{"formula": "vacancy-ordered double perovskite Rb2HfBr6", "sg": "#225", "xc": "HSE06 hybrid DFT", "computed smallest direct band-gap energy Eg,dir [eV]": 4.27}
{"formula": "half-Heusler LiMgBi", "xc": "r2SCAN+rVV10", "computed smallest direct band-gap energy Eg,dir [eV]": 0.74, "expt.": "band gap 0.4 eV (antifluorite type)"}
{"formula": "monoclinic (NH4)3Si4H8Cl3", "sg": "#3", "xc": "HSE06 hybrid DFT", "computed smallest direct band-gap energy Eg,dir [eV]": 3.87}
{"formula": "monoclinic K2BaI4", "sg": "#9", "xc": "HSE06 hybrid DFT", "computed smallest direct band-gap energy Eg,dir [eV]": 4.88}
{"formula": "tetragonal Rb3BiO4", "sg": "#114", "xc": "DFT (PBE)", "computed smallest direct band-gap energy Eg,dir [eV]": 1.77}
{"formula": "rhombohedral CaMgSe2", "sg": "#166", "xc": "r2SCANh", "computed smallest direct band-gap energy Eg,dir [eV]": 4.01, "ρ [g/cm^3]": 3.99, "E_compound − E_competing phases [meV/atom]": 28}
{"formula": "triclinic BaCaNb4O8", "sg": "#2", "xc": "r2SCAN meta-GGA", "computed smallest direct band-gap energy Eg,dir [eV]": 1.09}
{"formula": "SrCd2As2", "sg": "P-3m1", "xc": "HSE06 hybrid DFT", "computed smallest direct band-gap energy Eg,dir [eV]": 0.87}
{"formula": "rhombohedral AcBrF2", "sg": "#166", "xc": "HSE06 hybrid DFT", "computed smallest direct band-gap energy Eg,dir [eV]": 6.60}
{"formula": "monoclinic KNaRh2O4", "sg": "#10", "xc": "HSE06 hybrid DFT", "computed smallest direct band-gap energy Eg,dir [eV]": 2.86}
{"formula": "tetragonal RbCuBr2", "sg": "#140", "xc": "HSE06 hybrid DFT", "computed smallest direct band-gap energy Eg,dir [eV]": 4.27}
{"formula": "PbBrCl", "sg": "P3m1", "xc": "HSE06 hybrid DFT", "computed smallest direct band-gap energy Eg,dir [eV]": 3.68}
{"formula": "tetragonal LiInSnTe4", "sg": "#82", "xc": "HSE06 hybrid DFT", "computed smallest direct band-gap energy Eg,dir [eV]": 1.71}
{"formula": "tetragonal TlCuSe", "sg": "#129", "xc": "HSE06 hybrid DFT", "computed smallest direct band-gap energy Eg,dir [eV]": 1.46}
{"formula": "monoclinic RbAg3S2", "sg": "#12", "xc": "HSE06 hybrid DFT", "computed smallest direct band-gap energy Eg,dir [eV]": 1.23}
{"formula": "tetragonal BaLaPS", "sg": "#129", "xc": "HSE06 hybrid DFT", "computed smallest direct band-gap energy Eg,dir [eV]": 0.64}
{"formula": "GeO2", "sg": "I-43m", "xc": "DFT (PBE)", "computed smallest direct band-gap energy Eg,dir [eV]": 3.69, "expt.": "GeO2 (rutile, P42/mnm): band gap 4.68 eV (10 K, optical absorption)"}
{"formula": "BaSrMn2O6", "sg": "P-6m2", "xc": "r2SCAN+U", "computed smallest direct band-gap energy Eg,dir [eV]": 2.74}
{"formula": "SrBe2N2", "sg": "I4/mcm", "xc": "HSE06 hybrid DFT", "computed smallest direct band-gap energy Eg,dir [eV]": 3.18, "ρ [g/cm^3]": 3.77, "E_compound − E_competing phases [meV/atom]": -121}
{"formula": "RbZnP", "sg": "P63/mmc", "xc": "HSE06 hybrid DFT", "computed smallest direct band-gap energy Eg,dir [eV]": 1.50}
{"formula": "tetragonal NaAlTe2", "sg": "#122", "xc": "HSE06 hybrid DFT", "computed smallest direct band-gap energy Eg,dir [eV]": 3.13, "ρ [g/cm^3]": 3.72}
{"formula": "trigonal Ca4Ta2O9", "sg": "#143", "xc": "HSE06 hybrid DFT", "computed smallest direct band-gap energy Eg,dir [eV]": 5.80}
{"formula": "hexagonal NaZnP", "sg": "#194", "xc": "HSE06 hybrid DFT", "computed smallest direct band-gap energy Eg,dir [eV]": 2.03}
{"formula": "rhombohedral RbGdSe2", "sg": "#166", "xc": "r2SCAN meta-GGA", "computed smallest direct band-gap energy Eg,dir [eV]": 2.40}